Calculated properties

| Formula | Symmetry | Case | Method | Remark | Result | experiment |
|---|---|---|---|---|---|---|
| hexagonal C (0001)/rhombohedral IrF$_{3}$ (0001) | - | - | r²SCAN+rVV10 | this method failed a lab check: work of separation | separation work 0.503 J/m^2 | - |
| K$_{2}$LiAlP$_{2}$ | Ibam | substitutional carbon on the phosphorus site | HSE06 | - | ε(0/+) − E$_{v}$ 0.15 eV; E$_{c}$ − ε(0/+) 2.49 eV; ε(−/0) − E$_{v}$ 1.04 eV; E$_{c}$ − ε(−/0) 1.61 eV | - |
| Sr$_{3}$CaBr$_{6}$Cl$_{2}$ | C2/m | - | HSE06 | - | calculated E$_{g}$ (direct) 5.79 eV; calculated SOC-corrected band gap 5.71 eV | - |
| Ba3ZnSb2O9 | P63/mmc | - | HSE06 | - | mean atomic volume 14.4 Å3/atom | volume 14.29 Å³/atom (diffraction) |
| Hf2PSe2 | R-3m | - | PBEsol + spin-orbit coupling | - | resistivity temperature coefficient α at 300 K 0.36 % per K; ρ(77 K) 7.1 μΩ cm; resistivity of a 8 nm nanowire along the most favorable of the three axes at 300 K 43 μΩ cm; current-weighted average electron MFP ⟨ℓ⟩ at 300 K 5.9 nm; Drude scattering time τ at 300 K 8.2 fs; electronic thermal conductivity from the Wiedemann–Franz law at 300 K 19 W m⁻¹ K⁻¹ | - |
| TlBa$_{2}$AcO$_{5}$ | Cmc2$_{1}$ | - | r²SCAN shifted to the HSE06 gap | - | long-wavelength limit of the optical refractive index n$_{∞}$ 2.02; electronic dielectric constant 4.09; n(589 nm) 2.12; Δn(λ → ∞) 0.021; refractive-index anisotropy at 589 nm 0.026; optical absorption edge at 1 μm⁻¹ (direct transitions only) 2.72 eV | - |
| alpha-PbO(001) | - | top layer Pb, then 2 O, from the bulk band edges | r²SCAN+rVV10 | - | E$_{vac}$ − E$_{VBM}$ 4.29 eV | - |
| La$_{3}$ScO$_{6}$ | Ia$\bar{3}$ | - | r²SCAN | - | mean atomic volume 16.6 Å3/atom | - |
| RbLiSO$_{4}$ | P2$_{1}$/c | - | r²SCAN | - | position of the strongest infrared absorption band 1114 cm^-1; intensity of the strongest IR band 774 km/mol; combined IR intensity of all vibrational modes 3318 km/mol; highest LO frequency of the IR-active modes 1217 cm^-1 | - |
| CuInSeS | Pmm2 | - | r²SCAN | - | calculated bandgap 0.23 eV | CuInSeS (I-42d): band gap 1.25 eV (powder, diffuse reflectance) |
| BaAg$_{4}$Al$_{6}$ | P$\bar{6}$m2 | - | r²SCAN | - | ħω_p 4.38 eV; Fermi-surface rms average of v$_{F}$ 7.62 ×10⁵ m/s; bulk resistivity × electron mean free path 21.2 ×10⁻¹⁶ Ω m²; ω$_{p}$,min 3.73 eV; ħω_p (max) 5.47 eV; resistivity–mean free path product along the best axis 14.3 ×10⁻¹⁶ Ω m² | - |
| Y$_{5}$P$_{4}$Te | Immm | - | r²SCAN | - | average QTAIM atomic volume of Y 15.4 Å3; average QTAIM atomic volume of P 31.8 Å3; average QTAIM atomic volume of Te 37.0 Å3 | - |
| BaRh$_{2}$Ge$_{4}$S$_{6}$ | Pbca | missing germanium atom, Wyck. 8c, x/a = 0.08, y/b = 0.62, z/c = 0.92 | r²SCAN with HSE06 band edges | further charges may be stable | zero-phonon line for hole capture in charge state -2 1.08 eV; structural relaxation energy after a defect of charge -2 captures a hole 0.19 eV; mean phonon energy ħω for hole capture at q = -2 23 meV; S (Huang–Rhys, lower bound) for h⁺ capture at q = -2 8.5; classical NMP hole-capture barrier (initial charge state -2) 1.02 eV; emission peak energy for radiative hole capture in charge state -2 0.89 eV | - |
| Y6InP2Se3 | C2/m | - | r²SCAN | - | ΔH$_{f}$ -1.75 eV per atom | - |
| Tl2SeO4 | Pnma | - | r²SCAN | - | shear modulus 7.3 GPa; E 19.9 GPa; Poisson's ratio ν 0.36; crystallographic density D$_{x}$ 6.92 g/cm³; hydrostatic bulk modulus 23.5 GPa; universal anisotropy index (5G_V/G$_{R}$ + K$_{V}$/K$_{R}$ − 6) 0.57 | density 7.043 g/cm³ |
| SrPbSn$_{2}$O$_{6}$ | Imm2 | - | HSE06 | - | unit-cell edge length a 5.735 Å; unit cell dimension b 8.052 Å; cell length c 5.784 Å | - |
| La$_{2}$CoC$_{4}$ | Ibam | - | r²SCAN | - | shear modulus 44.5 GPa; E 118 GPa; Poisson's ratio ν 0.33; crystallographic density D$_{x}$ 6.04 g/cm³; hydrostatic bulk modulus 114 GPa; universal anisotropy index (5G_V/G$_{R}$ + K$_{V}$/K$_{R}$ − 6) 0.83 | - |
| YTi$_{2}$Ir$_{3}$ | P4/mmm | - | r²SCAN | metallic, and in good metals electrons carry most of the heat | B/G ratio 2.27; longitudinal speed of sound 4.87 km/s; transverse elastic wave velocity v$_{t}$ 2.57 km/s; average speed of sound 2.87 km/s; Debye temperature θ$_{D}$ 336 K; theoretical minimum κ$_{L}$ 0.86 W m⁻¹ K⁻¹ | - |
| Mg$_{2}$TiIn$_{4}$ | I4/mmm | - | r²SCAN | - | second-order elastic constant C$_{11}$ 111 GPa; second-order elastic constant C$_{12}$ 23.5 GPa; second-order elastic constant C$_{13}$ 51.9 GPa; second-order elastic constant C$_{33}$ 77.1 GPa; second-order elastic constant C$_{44}$ 50.4 GPa; second-order elastic constant C$_{66}$ 43.2 GPa | - |
| CsRbNbF$_{6}$ | P$\bar{3}$1c | - | r²SCAN | - | ΔH$_{f}$ -3.23 eV per atom | - |
| CoPt$_{3}$Sb$_{8}$ | R$\bar{3}$ | - | r²SCAN | - | average QTAIM atomic volume of Co 13.9 Å3; average QTAIM atomic volume of Pt 22.7 Å3; average QTAIM atomic volume of Sb 23.1 Å3 | - |
| Heusler Co$_{2}$TiGa | - | - | r²SCAN | - | total magnetic moment per atom 0.00 Bohr magnetons per atom | saturation moment per atom 0.205 μB (L2_1) |
| Y$_{3}$Rh$_{5}$B$_{2}$ | P4/mbm | - | r²SCAN | - | bulk modulus 155 GPa | - |
| Y$_{2}$Ir$_{3}$ZnGe$_{4}$ | P$\bar{4}$m2 | - | r²SCAN | - | absorptive part of the interband relative permittivity at 0.5 eV 70; absorptive part of the interband relative permittivity at 0.75 eV 52; absorptive part of the interband relative permittivity at 1 eV 35; absorptive part of the interband relative permittivity at 1.25 eV 24; absorptive part of the interband relative permittivity at 1.5 eV 20; absorptive part of the interband relative permittivity at 2 eV 11 | - |
| orthorhombic InGaN$_{2}$ (100) [wurtzite (11-20)]/antifluorite K$_{2}$Te (110) | - | - | r²SCAN+rVV10 | - | separation work 0.664 J/m^2; shortest interatomic distance across the interface 2.81 Å; interfacial dipole 0.872 eV | - |
| Sr2RuNbO6 | P4/mmm | - | r²SCAN | - | mean local plus induced spin moment per Ru atom 1.14 μ_B | - |
| tetragonal InGaAs$_{2}$ (112) [zincblende (110)]/tetragonal AlGaAs$_{2}$ (100) [zincblende (110)] interface, coincidence cell 3 | - | - | r²SCAN+rVV10 with dielectric-dependent hybrid r²SCAN band edges | not checked against measurements | valence band lineup (InGaAs$_{2}$ measured from AlGaAs$_{2}$) 0.44 eV; conduction band lineup (InGaAs$_{2}$ measured from AlGaAs$_{2}$) -0.83 eV | - |
| Pb$_{2}$B$_{2}$S$_{5}$ | P4$_{1}$2$_{1}$2 | - | r²SCAN | - | B/G ratio 2.17; longitudinal speed of sound 3.54 km/s; transverse elastic wave velocity v$_{t}$ 1.89 km/s; average speed of sound 2.11 km/s; Debye temperature θ$_{D}$ 230 K; theoretical minimum κ$_{L}$ 0.54 W m⁻¹ K⁻¹ | - |
| Rh$_{3}$CoGa$_{4}$ | P4/mmm | - | GGA-PBEsol | - | D(E) averaged from about 0.4 eV below to about 0.4 eV above E$_{F}$ 0.417 states/eV per atom; spin polarization near the Fermi level 3.80 %; largest local magnetic moment (spin contribution) 0.448 μ_B | - |
| Li8CeO6 | R-3 | holes | HSE06 + spin-orbit coupling | - | Seebeck coefficient at 600 K and a carrier concentration of 1e+18 cm⁻³ 812 μV K⁻¹; Seebeck coefficient at 600 K and a carrier concentration of 1e+19 cm⁻³ 613 μV K⁻¹; Seebeck coefficient at 600 K and a carrier concentration of 1e+20 cm⁻³ 415 μV K⁻¹; Seebeck coefficient at 600 K and a carrier concentration of 1e+21 cm⁻³ 217 μV K⁻¹ | - |
| C8H8O3S | P21/c | - | r²SCAN+rVV10 | - | EFG tensor eigenvalue V$_{zz}$ for S -1.92 ×10²¹ V/m²; asymmetry parameter of the electric field gradient at S 0.17; magnitude of the S quadrupole coupling constant 3.23 MHz; highest pure quadrupole resonance frequency of sulfur 1.62 MHz | - |
| HfRuRhGa | F-43m | - | GGA-PBEsol | - | D(E) averaged from about 0.2 eV below to about 0.2 eV above E$_{F}$ 0.092 states/eV per atom | - |